Computed values

B3 beryllium selenide (BeSe) by PET-OMAD-S (machine-learned potential) -> coefficient of linear expansion at 300 K averaged over the three principal axes 7.150 ×10⁻⁶ K⁻¹, heat-capacity-weighted average of the mode Grüneisen parameters at 300 K 0.839, molar heat capacity at constant pressure and 300 K 39.68 J/(mol K), absolute entropy at 298.15 K 43.68 J/(mol K)
Ti2NiPtGe2 (space group P-4m2) by DFT-PBEsol -> coefficient of linear expansion at 300 K averaged over the three principal axes 7.539 ×10⁻⁶ K⁻¹, heat-capacity-weighted average of the mode Grüneisen parameters at 300 K 1.547, molar heat capacity at constant pressure and 300 K 138.54 J/(mol K), absolute entropy at 298.15 K 168.72 J/(mol K)
AuPtNb6 (space group Pm-3, no. 200) by DFT-PBEsol -> coefficient of linear expansion at 300 K averaged over the three principal axes 6.807 ×10⁻⁶ K⁻¹, heat-capacity-weighted average of the mode Grüneisen parameters at 300 K 1.822, molar heat capacity at constant pressure and 300 K 199.20 J/(mol K), absolute entropy at 298.15 K 291.60 J/(mol K)
GaTiN2 (space group P4/mmm, no. 123) by DFT (r2SCAN) -> coefficient of linear expansion at 300 K averaged over the three principal axes 9.951 ×10⁻⁶ K⁻¹, heat-capacity-weighted average of the mode Grüneisen parameters at 300 K 2.115, molar heat capacity at constant pressure and 300 K 80.44 J/(mol K), absolute entropy at 298.15 K 74.28 J/(mol K)
SnCu2Mg2Sb (space group P-4m2, no. 115) by PET-OMAD-S (machine-learned potential) -> coefficient of linear expansion at 300 K averaged over the three principal axes 17.61 ×10⁻⁶ K⁻¹, heat-capacity-weighted average of the mode Grüneisen parameters at 300 K 1.808, molar heat capacity at constant pressure and 300 K 145.86 J/(mol K), absolute entropy at 298.15 K 205.08 J/(mol K)
rock-salt yttrium monosulfide (YS) (space group Fm-3m, no. 225) by DFT-PBEsol -> coefficient of linear expansion at 300 K averaged over the three principal axes 11.07 ×10⁻⁶ K⁻¹, heat-capacity-weighted average of the mode Grüneisen parameters at 300 K 1.841, molar heat capacity at constant pressure and 300 K 46.96 J/(mol K), absolute entropy at 298.15 K 59.10 J/(mol K)
sodium (Na) (space group P6_3/mmc, no. 194) by DFT-PBEsol -> coefficient of linear expansion at 300 K averaged over the three principal axes 52.06 ×10⁻⁶ K⁻¹, heat-capacity-weighted average of the mode Grüneisen parameters at 300 K 1.100, molar heat capacity at constant pressure and 300 K 26.14 J/(mol K), absolute entropy at 298.15 K 48.04 J/(mol K); vs experiment: Na (Im-3m): linear thermal expansion coefficient 71 10⁻⁶/K, standard entropy 12.2 cal/(mol K) (298 K, heat capacity integration); Na (bcc, Im-3m): Grüneisen parameter 1.25, heat capacity 28.23 J/(mol K)
Ti3Zr (space group Pm-3m, no. 221) by DFT-PBEsol -> coefficient of linear expansion at 300 K averaged over the three principal axes 8.486 ×10⁻⁶ K⁻¹, heat-capacity-weighted average of the mode Grüneisen parameters at 300 K 1.198, molar heat capacity at constant pressure and 300 K 100.92 J/(mol K), absolute entropy at 298.15 K 148.64 J/(mol K)
fluorite-type strontium bromide (SrBr2) by PET-OMAD-S (machine-learned potential) -> coefficient of linear expansion at 300 K averaged over the three principal axes 27.59 ×10⁻⁶ K⁻¹, heat-capacity-weighted average of the mode Grüneisen parameters at 300 K 2.034, molar heat capacity at constant pressure and 300 K 77.28 J/(mol K), absolute entropy at 298.15 K 143.13 J/(mol K); vs experiment: SrBr2 (P4/n): heat capacity 75.3 J/(mol K) (298 K), standard entropy 32.3 cal/(mol K) (single crystal, 298 K)
half-Heusler yttrium platinum antimonide (YPtSb) by DFT-PBEsol -> coefficient of linear expansion at 300 K averaged over the three principal axes 9.464 ×10⁻⁶ K⁻¹, heat-capacity-weighted average of the mode Grüneisen parameters at 300 K 1.827, molar heat capacity at constant pressure and 300 K 73.20 J/(mol K), absolute entropy at 298.15 K 115.17 J/(mol K)
SnPdNi2 (space group P4/mmm, no. 123) by PET-OMAD-S (machine-learned potential) -> coefficient of linear expansion at 300 K averaged over the three principal axes 13.24 ×10⁻⁶ K⁻¹, heat-capacity-weighted average of the mode Grüneisen parameters at 300 K 2.334, molar heat capacity at constant pressure and 300 K 97.48 J/(mol K), absolute entropy at 298.15 K 135.92 J/(mol K)
cubic cadmium selenide (CdSe) (space group F-43m, no. 216) by PET-OMAD-S (machine-learned potential) -> coefficient of linear expansion at 300 K averaged over the three principal axes 3.205 ×10⁻⁶ K⁻¹, heat-capacity-weighted average of the mode Grüneisen parameters at 300 K 0.347, molar heat capacity at constant pressure and 300 K 48.20 J/(mol K), absolute entropy at 298.15 K 86.52 J/(mol K); vs experiment: CdSe (P63mc): linear thermal expansion coefficient 3.8 10⁻⁶/K (300 K); CdSe (wurtzite, P63mc): heat capacity 48.8 J/(mol K) (298 K); CdSe (α, P63mc): standard entropy 86.3 J/(mol K) (298.15 K, emf)
FeMn3 (space group Pm-3m, no. 221) by DFT (r2SCAN) -> coefficient of linear expansion at 300 K averaged over the three principal axes 9.020 ×10⁻⁶ K⁻¹, heat-capacity-weighted average of the mode Grüneisen parameters at 300 K 2.178, molar heat capacity at constant pressure and 300 K 97.72 J/(mol K), absolute entropy at 298.15 K 113.68 J/(mol K)
GaCuSeS (space group Cc, no. 9) by PET-OMAD-S (machine-learned potential) -> coefficient of linear expansion at 300 K averaged over the three principal axes 8.051 ×10⁻⁶ K⁻¹, heat-capacity-weighted average of the mode Grüneisen parameters at 300 K 0.931, molar heat capacity at constant pressure and 300 K 92.92 J/(mol K), absolute entropy at 298.15 K 134.12 J/(mol K)
chalcopyrite magnesium silicon phosphide (MgSiP2) by DFT-PBEsol -> coefficient of linear expansion at 300 K averaged over the three principal axes 1.667 ×10⁻⁶ K⁻¹, heat-capacity-weighted average of the mode Grüneisen parameters at 300 K 0.221, molar heat capacity at constant pressure and 300 K 83.44 J/(mol K), absolute entropy at 298.15 K 92.04 J/(mol K)
rock-salt SnAs (space group Fm-3m) by DFT-PBEsol -> coefficient of linear expansion at 300 K averaged over the three principal axes 16.36 ×10⁻⁶ K⁻¹, heat-capacity-weighted average of the mode Grüneisen parameters at 300 K 2.079, molar heat capacity at constant pressure and 300 K 50.68 J/(mol K), absolute entropy at 298.15 K 84.74 J/(mol K)
NaCl-type gallium phosphide (GaP) by DFT-PBEsol -> coefficient of linear expansion at 300 K averaged over the three principal axes 19.07 ×10⁻⁶ K⁻¹, heat-capacity-weighted average of the mode Grüneisen parameters at 300 K 2.359, molar heat capacity at constant pressure and 300 K 49.96 J/(mol K), absolute entropy at 298.15 K 70.28 J/(mol K); vs experiment: GaP (F-43m): Grüneisen parameter 0.76 (high-temperature value, thermal expansion), standard entropy 53.2 J/(mol K) (298 K); GaP (cubic, F-43m): heat capacity 43.8 J/(mol K); GaP (zincblende, F-43m): linear thermal expansion coefficient 5.3 10⁻⁶/K (300 K)
Ru2ZrLu (space group Fm-3m, no. 225) by DFT-PBEsol -> coefficient of linear expansion at 300 K averaged over the three principal axes 7.540 ×10⁻⁶ K⁻¹, heat-capacity-weighted average of the mode Grüneisen parameters at 300 K 1.683, molar heat capacity at constant pressure and 300 K 97.64 J/(mol K), absolute entropy at 298.15 K 139.32 J/(mol K)
ScLuB2O6 (space group R-3, no. 148) by PET-OMAD-S (machine-learned potential) -> coefficient of linear expansion at 300 K averaged over the three principal axes 2.593 ×10⁻⁶ K⁻¹, heat-capacity-weighted average of the mode Grüneisen parameters at 300 K 0.380, molar heat capacity at constant pressure and 300 K 167.3 J/(mol K), absolute entropy at 298.15 K 175.9 J/(mol K)
rhombohedral lead zirconate (PbZrO3) (space group R3c, no. 161) by DFT-PBEsol -> coefficient of linear expansion at 300 K averaged over the three principal axes 5.022 ×10⁻⁶ K⁻¹, heat-capacity-weighted average of the mode Grüneisen parameters at 300 K 0.670, molar heat capacity at constant pressure and 300 K 105.35 J/(mol K), absolute entropy at 298.15 K 137.30 J/(mol K)
chalcopyrite copper indium diselenide (CuInSe2) (space group I-42d, no. 122) by DFT (r2SCAN) -> coefficient of linear expansion at 300 K averaged over the three principal axes 8.200 ×10⁻⁶ K⁻¹, heat-capacity-weighted average of the mode Grüneisen parameters at 300 K 0.931, molar heat capacity at constant pressure and 300 K 96.32 J/(mol K), absolute entropy at 298.15 K 158.96 J/(mol K); vs experiment: linear thermal expansion coefficient 6.6 10⁻⁶/K (chalcopyrite, 300 K), standard entropy 158.2 J/(mol K) (298.15 K, adiabatic calorimetry)
hcp Ru (space group P63/mmc) by DFT (r2SCAN) -> coefficient of linear expansion at 300 K averaged over the three principal axes 6.033 ×10⁻⁶ K⁻¹, heat-capacity-weighted average of the mode Grüneisen parameters at 300 K 2.128, molar heat capacity at constant pressure and 300 K 23.88 J/(mol K), absolute entropy at 298.15 K 28.01 J/(mol K); vs experiment: linear thermal expansion coefficient 6.4 10⁻⁶/K (298 K), heat capacity 24.06 J/(mol K) (hcp, 298 K), standard entropy 6.839 cal/(mol K) (298.15 K)
Nb6RhAu (space group Pm-3) by DFT (r2SCAN) -> coefficient of linear expansion at 300 K averaged over the three principal axes 6.609 ×10⁻⁶ K⁻¹, heat-capacity-weighted average of the mode Grüneisen parameters at 300 K 1.737, molar heat capacity at constant pressure and 300 K 197.60 J/(mol K), absolute entropy at 298.15 K 283.04 J/(mol K)
CsCl-type CuY by DFT-PBEsol -> coefficient of linear expansion at 300 K averaged over the three principal axes 13.00 ×10⁻⁶ K⁻¹, heat-capacity-weighted average of the mode Grüneisen parameters at 300 K 1.482, molar heat capacity at constant pressure and 300 K 50.36 J/(mol K), absolute entropy at 298.15 K 86.02 J/(mol K)